Calculations on BaPd2InAl (P4/nmm) with DFT-r2SCAN yield a volume-normalised absorption cross-section of a small spherical particle in water over 400–700 nm of 34 μm²/μm³ and a volume-normalised absorption cross-section of a small spherical particle in water over 700–1350 nm of 4.4 μm²/μm³.
With DFT-HSE06, we obtain for Be_{Ge} (site 2 of 2) in 4H-Ge (1 in 32) a calculated maximum bandgap in the neighbourhood of the Fermi energy of 0.395 eV and a calculated HOMO-LUMO gap of 0.000 eV.
Calculations on InTeI (P21/c) with r2SCAN+rVV10 yield a V/N of 39.0 Å3/atom. Measurements on InTeI (P21/c) find a volume of 38.96 Å³/atom (diffraction).
Calculations on RbLiAgBr3 (P21/m) with r2SCAN+rVV10 yield a me* along b of 0.36 mₑ, an effective mass of electrons along the crystallographic a axis of 0.44 mₑ and an electron effective mass perpendicular to the ab plane of 0.48 mₑ.
Calculations on W2Ni5Pt5 (C2/m) with DFT-r2SCAN yield an average imaginary part of the interband relative permittivity (800–2500 nm) of 63.
With r2SCAN+U, we obtain for β-U3O8 a maximum phonon wavenumber of 854 cm^-1, a highest Γ-point LO phonon wavenumber of 853 cm^-1, an average phonon wavenumber of 295 cm^-1, a Debye temperature from the first moment of the phonon density of states of 565 K, a largest phonon band gap of 0 cm^-1 and an E_ZPE of 54.8 meV atom⁻¹.
With r2SCAN+rVV10, we obtain for Fr2HgTe2 (C2/m) a hole eff. mass (7° from ab-plane normal) of 0.91 mₑ, a hole effective mass along the b axis of 1.6 mₑ and a m* of holes at 7° from the a-axis of 2.0 mₑ.
Calculations on Rb3MgH5 (I4/mcm) with DFT-r2SCAN yield an elastic tensor component C11 of 24.5 GPa, an elastic tensor component C12 of 6.2 GPa, an elastic tensor component C13 of 9.6 GPa, an elastic tensor component C33 of 28.2 GPa, an elastic tensor component C44 of 12.3 GPa and an elastic tensor component C66 of 9.9 GPa.
Calculations on GeSiF6 (C2/c) with DFT-HSE06 yield a calculated bandgap of 7.06 eV.
Calculations on TiRuCoGa (F-43m) (at 4 GPa) with HISS yield a softest optical mode frequency at q = 0 (negative if unstable) of 246.3 cm^-1.
Calculations on CuNiCrO4 (Imma) with r2SCAN+U yield a net magnetic moment μ of 0.43 μB per atom.
Calculations on TlCu5V3O13 (P-1) with r2SCAN+U yield a formation enthalpy of -1.57 eV per atom.
With DFT-r2SCAN, we obtain for FePd4PtP (P4/mmm) a Fe 3d PDOS per atom integrated over occupied states of 6.3, an occupied Fe 3d band center relative to the Fermi level of -4.12 eV, a Pd 4d PDOS per atom integrated over occupied states of 9.2, an occupied Pd 4d band center relative to the Fermi level of -3.43 eV, a Pt 5d PDOS per atom integrated over occupied states of 9.1 and an occupied Pt 5d band center relative to the Fermi level of -3.17 eV.
With r2SCAN+rVV10, we obtain for SrCaZnSbP (Cmc21) (at 300 K) a median group velocity vg of the heat carriers in the direction of maximum thermal conductivity of 1.5 km s⁻¹ and a κ-weighted median phonon lifetime for transport along the most conductive direction of 8.1 ps.
Calculations on Ti3NiPd3As4 (Pm) with DFT-r2SCAN yield a worst-axis ρ0λ of 141 ×10⁻¹⁶ Ω m².
Calculations on CuAu-ordered GaAlAs2 (P-4m2) with DFT-r2SCAN yield an electron-phonon contribution to the band gap temperature coefficient at 300 K (fixed lattice) of -0.31 meV/K, a zero-point vibrational correction to the bandgap without lattice expansion of -51 meV and an electron-phonon renormalization of the band gap at 300 K (fixed lattice) of -117 meV.
Calculations on Co2MnSn (P4/mmm) with DFT-r2SCAN yield a d ln μ/d ln V of the magnetic moment μ of 0.97 and a bulk modulus of 154 GPa.
With DFT-r2SCAN, we obtain for SmAg2Ge2 (I4/mmm) an imaginary part of the dielectric constant due to interband transitions at 3 eV of 12 and an imaginary part of the dielectric constant due to interband transitions at 5 eV of 9.1.
Calculations on interstitial Al in amorphous Ta2O5 (mean over sites) with DFT-HSE06 (remark: this method missed its lab check; a learned potential made the glass; only 1 of 6 sites gave a value) yield an ε_vert(+2→+3) − E_VBM of 2.63 eV, an Ec − E_vert(+2→+3) of 2.25 eV, an ε_vert(+1→+2) − E_VBM of 2.89 eV and an Ec − E_vert(+1→+2) of 1.99 eV.
With r2SCAN+rVV10, we obtain for Na2FeSnS4 (I-4) an in-plane (ab) hole effective mass of 2.1 mₑ and a m*h,∥c of 2.2 mₑ.
Calculations on the (10-10) surface of Zr6PdBi2 (P-62m) (ending in Zr over Bi) with DFT-r2SCAN yield an outward displacement of the outermost Zr atoms relative to the slab centre of -0.36 Å.
Calculations on LaYO2(CN2) (P3m1) with DFT-r2SCAN yield a low-frequency dielectric constant of 12.4.
Calculations on K2ZnPo2 (Ibam) with DFT-r2SCAN yield a r²SCAN energy gap without spin-orbit interaction of 1.82 eV.
Calculations on amorphous tantalum titanium lanthanum oxide (Ti/(Ta+Ti+La) = 0.3, La/(Ta+Ti+La) = 0.2) with r2SCAN+rVV10 (remark: a learned potential made the glass) yield a Cahill–Pohl κ_min at 300 K of 0.85 W/m-K, a Cahill–Pohl κ_min in the high-temperature limit of 0.93 W/m-K, a longitudinal acoustic (LA) sound velocity vLA of 4.52 km s⁻¹ and a transverse speed of sound of 2.42 km s⁻¹.